Simulation summary

Q: What does HSE06 give for C$_{22}$H$_{28}$I$_{2}$N$_{4}$Ni (P$\bar{1}$, #2)?
A: The computed energy gap is 4.0 eV.

Task: estimate the HSE06 result for LiCuGa$_{2}$Se$_{4}$ (I$\bar{4}$2m, #121).
Answer: computed energy gap 1.6 eV

Q: What does PBEsol give for BeCu2GeS4 (I-4) (-1.5% biaxial strain in the (001) plane, other dimensions held)?
A: The computed energy gap is 1.0 eV.

Q: What does r2SCAN+rVV10 give for Mg5As2Te2 (P-3m1)?
A: The computed energy gap is 1.5 eV.

Q: What does OFR2 give for ordered Ti$_{0.5}$Zr$_{0.5}$B (Amm2, #38)?
A: The computed energy gap is 0.0 eV.

Q: What does HSE06 give for KNaGe$_{2}$Cl$_{6}$ (C2/c, #15)?
A: The computed energy gap is 4.6 eV.

Q: What does r2SCAN give for Ta2Ni3Ru3 (Pmmm)?
A: The computed energy gap is 0.0 eV.

Task: estimate the HSEsol result for InGeS (P4/nmm, #129) (on the lattice of YGeS).
Answer: computed energy gap 0.0 eV

Task: estimate the r2SCAN+rVV10 result for InSb2S4Cl (C2/m).
Answer: computed energy gap 1.8 eV
Measurements on it find a band gap of 1.8 eV (UV-vis diffuse reflectance).

Q: What does HSE06 give for zinc-blende BP (F-43m) (on the r2SCAN structure)?
A: The computed energy gap is 2.0 eV.
Experimentally, it has a band gap of 2.0 eV (zinc blende).

Q: What does HSE06 give for Na$_{2}$Zn$_{3}$F$_{8}$ (C2/m, #12)?
A: The computed energy gap is 6.7 eV.

Q: What does r2SCAN give for NaCo2Se2 (I4/mmm)?
A: The computed energy gap is 0.0 eV.